Simulation summary

Compound; Space group; System; Theory; Remark; Result; lab value
La2CrSi2; C2/m; -; DFT (r2SCAN); -; "nearest-neighbour spacing d(Si–Si) 2.46 Å; nearest-neighbour bond length d(Cr–Si) 2.62 Å; nearest-neighbour bond length d(La–Si) 3.15 Å"; -
MgCdZnO3; P3m1; -; MACE-MPA-0 (machine-learned potential); -; minimum optical phonon frequency ω_min at the Γ point (imaginary modes negative) 53.57 cm^-1; -
La3Zn2Al7; R-3m; -; DFT (r2SCAN); metallic, and in good metals electrons carry most of the heat; "bulk-to-shear modulus ratio 1.34; longitudinal speed of sound 5.56 km/s; transverse sound velocity 3.40 km/s; mean sound velocity v_m 3.75 km/s; Debye characteristic temperature 407 K; lower limit of lattice thermal conductivity 0.91 W/m·K"; -
Tl2CuCl2F2; Cmce; -; r2SCAN+rVV10; -; "nearest-neighbour bond length d(Cu–F) 1.89 Å; nearest-neighbour bond length d(Cu–Cl) 2.31 Å; nearest-neighbour bond length d(Tl–F) 2.92 Å"; -
PrMg2Cu9; P63/mmc; -; DFT (r2SCAN); -; resistivity × MFP, worst axis 21.8 ×10⁻¹⁶ Ω m²; -
Hf3NbZn8; P3m1; -; DFT (r2SCAN); -; "density ρ 10.11 g/cm3; mean nearest-neighbour (NN) spacing 2.651 Å; cell parameter a 5.136 Å; cell parameter along the c axis 8.282 Å; mean Hf-site bond distance (CN = 16) 3.035 Å"; -
Ta3ZrW2; P4/mmm; -; DFT (LDA); -; DOS near E_F (about ±0.2 eV) 0.944 states/eV per atom; -
Ba2CaSn6; P-3m1; -; DFT (r2SCAN); -; mean imaginary dielectric constant ε₂ due to interband transitions at wavelengths of 800 to 2500 nm 27; -
amorphous Al49La34Ba17 oxide; -; -; r2SCAN+rVV10; a learned potential made the glass; density ρ 4.80 g/cm3; -
V2H; I41/amd; -; SG4; -; volume per atom 9.4 Å³ per atom; -
Rb4KAg3F12; I4/mmm; -; DFT (r2SCAN); -; "m_h (∥ ab) 1.5 m0; c-axis hole effective mass 8.9 m0"; -
YInGa2S6; C2/c; -; DFT (r2SCAN); -; volume per atom 22.8 Å³ per atom; -
Ca2USb2O10; C2/m; -; DFT-PBEsol; -; harmonic mean of the directional hole effective masses 2.037 m0; -
Ta2O5; Cmmm; point defect Mo_Ta, 12.5% Mo; DFT-PBEsol; -; "total spin moment per cell 1 μ_B; highest spin moment of any atom 0.463 μ_B"; -
Ca4Pd3; R-3m; -; DFT (r2SCAN); -; "shear elastic modulus 20.4 GPa; E 53.3 GPa; ν 0.31; density ρ 4.61 g/cm3; B 45.8 GPa; universal anisotropy index A^U 0.55"; -
CsCo2SbBr8; R-3; -; r2SCAN+U+rVV10; -; "m_h (∥ ab) 8.0 m0; c-axis hole effective mass 5.6 m0"; -
P63/mmc BaAgSb(11-20) on Fdd2 Sr3P4(100); -; -; r2SCAN+rVV10; -; d_min (film–substrate) 2.45 Å; -
Ca5Ag2Ge; I4/mcm; -; DFT (r2SCAN); -; resistivity × MFP, worst axis 47.2 ×10⁻¹⁶ Ω m²; -
Fe3(P2O7)2; P1; -; r2SCAN+U; -; "mean Fe Bader volume 9.3 Å^3; mean P Bader volume 2.8 Å^3; mean O Bader volume 15.7 Å^3"; -
LiYBe2H8; P-3m1; -; r2SCAN shifted to the HSE06 gap; -; "ordinary index n_o at 589 nm (E ⊥ c) 2.00; refractive index n in the crystallographic c direction at λ = 589 nm 1.90"; -
NaGdI4; P2/m; -; PBEsol ΔSCF; -; ΔE_Stokes(Ce³⁺) 0.27 eV; -
CdZn2STe2; I-4m2; +3% uniaxial strain along [001], other dimensions held; DFT-PBEsol; -; minimum optical phonon frequency ω_min at the Γ point (imaginary modes negative) 39.84 cm^-1; -
ThSc4; Cmmm; (150) surface; DFT (r2SCAN); -; specific surface energy 1.28 J/m²; -
SrMgAl2; Cmcm; -; DFT (r2SCAN); -; resistivity × MFP, worst axis 23.8 ×10⁻¹⁶ Ω m²; -
Mg2ScPd3; P4/mmm; +3% uniaxial strain along [110]; rev-vdW-DF2; -; "DOS near E_F (about ±0.2 eV) 0.448 states/eV per atom; uniaxial stress (tension positive) 3.330 GPa"; -
perovskite Ti3AlC; -; -; PBEsol+DMFT at 600 K with a fixed double counting, paramagnetic; -; "paramagnetic DMFT band gap 0.0 eV; mass enhancement m*/m from DFT+DMFT 1.21; Sommerfeld constant per formula unit calculated within DMFT 7.7 mJ/(mol K²); instantaneous local moment from dynamical mean-field theory 1.606 μ_B; long-lived local magnetic moment (DMFT) 0.10 μ_B"; -
C3BrN; P21/m; at 2 GPa; HSE06+D3; -; "cell parameter a 4.946 Å; b-axis length 5.900 Å; cell parameter along the c axis 5.922 Å; density ρ 2.522 g/cm3; mean nearest-neighbour (NN) spacing 1.298 Å; d_min(C–first shell) 1.159 Å"; -
NbCoRhIr; Pmmm; -; DFT (r2SCAN); -; magnetic moment per atom 0.00 μB/atom; -
In3GaO6; R-3; -; DFT (r2SCAN); -; "m_h (∥ ab) 3.6 m0; c-axis hole effective mass 2.6 m0"; -
Mn2Ga2S5; P-3m1; -; hybrid DFT (HSE06); -; calculated minimum direct band gap 1.79 eV; smallest direct gap = 1.92 eV (powder, diffuse reflectance)
NiSiAsO; P4/nmm; -; DFT (r2SCAN); -; "electron occupation of the 3d subshell per nickel atom 8.8; occupied Ni 3d band center relative to the Fermi level -2.61 eV; electron occupation of the 3p subshell per silicon atom 1.3; occupied Si 3p band center relative to the Fermi level -5.43 eV; electron occupation of the 4s subshell per arsenic atom 1.8; occupied As 4s band center relative to the Fermi level -11.24 eV"; -
cubic CeO2; -; -; DFT (r2SCAN); -; "VRH shear modulus G 78.18 GPa; isotropic Young's modulus in the Voigt–Reuss–Hill (VRH) scheme 206.5 GPa; elastic tensor component C11 363.9 GPa; elastic tensor component C12 105.5 GPa; elastic tensor component C44 55.18 GPa; Poisson's ratio (Hill) 0.321"; shear modulus = 82.7 GPa (cubic fluorite, ceramic, ultrasonic shear sound speed and XRD density), Young's modulus = 249 GPa (fluorite, polycrystal, 298 K), C11 = 403 GPa (Brillouin scattering), C12 = 105 GPa (Brillouin scattering), C44 = 60 GPa (fluorite, single crystal, 298 K), Poisson's ratio = 0.3 (fluorite)